{"formula": "NpO2", "sg": "Fm-3m", "xc": "r²SCAN", "G [GPa]": 69.5, "Young's modulus [GPa]": 188, "Poisson ratio (ν)": 0.35, "mass density [g cm⁻³]": 11.2, "bulk modulus (K) [GPa]": 212, "universal elastic anisotropy (A_U)": 1.8, "experiment": "density = 11.1 g/cm³ (cubic, 298 K), bulk modulus = 200 GPa"}
{"formula": "AgCd2InS4", "sg": "I-42m", "xc": "PBEsol", "elastic stiffness c13 [GPa]": 55.78, "elastic stiffness c33 [GPa]": 74.39, "elastic stiffness c44 [GPa]": 24.69, "Voigt-Reuss-Hill Poisson ratio ν_VRH": 0.376, "aggregate compressional wave velocity V_P [km/s]": 4.148, "transverse acoustic velocity v_T in polycrystalline form [km/s]": 1.852}
{"formula": "Na2PbBr4", "sg": "Cmmm", "xc": "r2SCAN+rVV10", "m_h* (∥ b) [m_0]": 1.3, "hole effective mass along a [m_0]": 1.7, "hole effective mass along the c axis [m_0]": 2.4}
{"formula": "CuAlSnSe4", "sg": "Imma", "case": "copper-site nickel (Ni_Cu), 1 in 4", "xc": "PBEsol", "remark": "doubtful: the moment doesn't fit the electron count, so bands are partly filled on this k-mesh", "total spin magnetic moment of the cell [μB]": 1.111, "largest local magnetic moment (spin contribution) [μB]": 0.663}
{"formula": "TiTaCrRh", "sg": "F-43m", "xc": "r²SCAN", "colour parameter L*": 85, "colour parameter a*": -5, "color parameter b*": 3, "CIE 1976 a,b chroma": 5}
{"formula": "Na2MgZrSeS3", "sg": "C2/m", "case": "C2/m order with 44% unlike pairs", "xc": "WC", "remark": "doubtful: it includes the strain energy of another functional's geometry", "energy relative to the Pm ordering [meV atom⁻¹]": 0.246}
{"formula": "YPtGe2", "sg": "Cmcm", "xc": "r²SCAN", "DOS at the Fermi level [per eV per atom]": 0.29}
{"formula": "CaRh2Bi2", "sg": "P21/m", "xc": "r²SCAN", "ΔE_f [eV per atom]": -0.40}
{"formula": "tetragonal GeO2", "case": "+4.5% shear strain between [001] and [110]", "xc": "r²SCAN", "static dielectric constant": 13.1, "experiment": "unstrained GeO2 (P42/mnm): static permittivity = 14.5 (single crystal, in the basal plane, infrared reflectance)"}
{"formula": "Sc2Ni3IrGe4", "sg": "P-4m2", "xc": "r²SCAN", "average Bader charge of Sc [e]": 1.63, "average Bader charge of Ni [e]": -0.51, "average Bader charge of Ir [e]": -1.11, "average Bader charge of Ge [e]": -0.16}
{"formula": "amorphous Hf31La24Sr24Al21 oxide", "xc": "r2SCAN+rVV10", "remark": "a learned potential made the glass", "minimum thermal conductivity at 300 K (Cahill-Pohl model) [W m-1 K-1]": 0.76, "Cahill-Pohl minimum thermal conductivity at high temperature [W m-1 K-1]": 0.82, "longitudinal speed of sound [km/s]": 4.41, "v_T [km/s]": 2.25}
{"formula": "CaFe2Si3", "sg": "Cmcm", "xc": "r²SCAN", "Néel transition temperature [K]": 538, "mean-field ordering temperature [K]": 1070, "Weiss temperature θ_W [K]": 690, "spin-wave bandwidth [meV]": 757, "maximum spin-wave velocity [km/s]": 63, "slowest magnon speed [km/s]": 27}
{"formula": "Sc3InSe", "sg": "P21/m", "xc": "r²SCAN", "ω_p [eV]": 1.89, "root-mean-square Fermi velocity [×10⁵ m/s]": 2.33, "figure of merit ρ_0λ [×10⁻¹⁶ Ω m²]": 33.5, "minimum plasma frequency [eV]": 1.30, "ω_p,max [eV]": 2.60, "ρλ product along the best axis [×10⁻¹⁶ Ω m²]": 17.8}
{"formula": "cubic FeF3", "sg": "Pm-3m", "case": "spins parallel", "xc": "LDA", "average volume per atom [Å³/atom]": 13.2, "experiment": "FeF3 (R-3c): volume = 12.98 Å³/atom (diffraction)"}
{"formula": "NbSn", "sg": "P213", "xc": "r²SCAN", "bulk modulus K [GPa]": 141}
{"formula": "WB6", "sg": "P-1", "xc": "r²SCAN", "ΔE_f [eV per atom]": -0.10}